Computed values

* double perovskite Ba2YSbO6 in Fm-3m, Hf substituting for Y, 1 in 4: DFT (PBEsol) a 8.398 Å, average bond length at the dopant site (6 nearest neighbors) 2.089 Å, relative change in mean atomic volume 0.020 %
* Ga3Al2As3Sb2 in C2: r2SCAN meta-GGA a 5.867 Å, lattice parameter b 29.27 Å, lattice constant c 4.147 Å
* V2Co3Ni in Cmmm, at a pressure of 2.5 GPa: r2SCAN meta-GGA a 3.570 Å, lattice parameter b 10.81 Å, lattice constant c 3.360 Å, crystallographic density D_x 8.639 g/cm3, average nearest-neighbor distance ⟨d_NN⟩ 2.426 Å, shortest center-to-vertex distance in the Ni coordination polyhedron 2.451 Å
* V3Se4 in P-1, +0.75% axial strain in the [001] direction: DFT (PBEsol) a 3.318 Å, lattice parameter b 6.113 Å, lattice constant c 6.751 Å, crystallographic density D_x 6.510 g/cm3, average nearest-neighbor distance ⟨d_NN⟩ 2.455 Å, shortest center-to-vertex distance in the V coordination polyhedron 2.411 Å
* LaRh2Zn3 in P6/mmm, +1% axial strain in the [1-100] direction: r2SCAN meta-GGA a 5.467 Å, lattice constant c 4.086 Å, crystallographic density D_x 8.550 g/cm3, average nearest-neighbor distance ⟨d_NN⟩ 2.670 Å, shortest center-to-vertex distance in the Rh coordination polyhedron 2.578 Å, first-shell Rh bond distance (max.) 2.578 Å
* TiSnS2Se2 in P-3m1: HSE06+D3 a 3.607 Å, lattice constant c 24.55 Å, crystallographic density D_x 4.666 g/cm3, average nearest-neighbor distance ⟨d_NN⟩ 2.533 Å
* NaBa3Ta2O9 in P-3m1: r2SCAN meta-GGA a 5.881 Å, lattice constant c 7.313 Å, crystallographic density D_x 7.133 g/cm3, average nearest-neighbor distance ⟨d_NN⟩ 2.174 Å
* NaCl-type InP, Pt-for-In substitution, 1 in every 16 substituted: r2SCAN meta-GGA a 5.469 Å, average bond length at the dopant site (6 nearest neighbors) 2.465 Å, relative change in mean atomic volume -1.240 %
* CaBi2ZrO6 in R3, at a pressure of 8 GPa: HSE06 hybrid DFT a 5.831 Å, lattice constant c 14.18 Å, crystallographic density D_x 7.700 g/cm3, average nearest-neighbor distance ⟨d_NN⟩ 2.138 Å, ⟨d⟩ from the Zr site to its 6 NNs 2.091 Å
* C5H3Cl2HgI2N in C2/c: r2SCAN+D3(BJ) a 30.09 Å, lattice parameter b 4.300 Å, lattice constant c 18.59 Å, crystallographic density D_x 3.672 g/cm3, average nearest-neighbor distance ⟨d_NN⟩ 1.565 Å, conventional-cell β 115.1 deg [experiment: a = 30.27, b = 4.266, c = 18.671 Å (single crystal, 110 K, single-crystal X-ray diffraction, on the paper's own axes)]
* C15 TaV2 in Fd-3m: r2SCAN+D4 a 7.088 Å [experiment: a = 7.16 Å (MgCu2 type, neutron diffraction)]
* SrGa2Al4 in Cmmm: r2SCAN meta-GGA (remark: doubtful: the k-mesh, or the interpolation on it, may be too coarse) a 4.358 Å, lattice constant c 4.176 Å
* Na4TeO5 in I4: HSE06 hybrid DFT a 7.302 Å, lattice constant c 4.854 Å, crystallographic density D_x 3.843 g/cm3, average nearest-neighbor distance ⟨d_NN⟩ 2.054 Å, shortest center-to-vertex distance in the Na coordination polyhedron 2.307 Å, first-shell Na bond distance (max.) 2.753 Å
* Si3C in P-4m2, ε_biax = +0.8% in the (001) plane: DFT (PBEsol) a 3.436 Å, lattice constant c 4.977 Å, crystallographic density D_x 2.720 g/cm3, average nearest-neighbor distance ⟨d_NN⟩ 2.058 Å, shortest center-to-vertex distance in the Si coordination polyhedron 1.986 Å, first-shell Si bond distance (max.) 2.276 Å
* wurtzite-stannite Cu2ZnSiS4, Ge-for-Si substitution, 1 in every 4 substituted: r2SCAN meta-GGA a 7.338 Å, lattice parameter b 6.429 Å, lattice constant c 6.129 Å, average bond length at the dopant site (4 nearest neighbors) 2.242 Å, relative change in mean atomic volume 0.875 %
* Hf2CS in R3m: r2SCAN meta-GGA a 3.360 Å, lattice constant c 18.22 Å, crystallographic density D_x 11.22 g/cm3, average nearest-neighbor distance ⟨d_NN⟩ 2.372 Å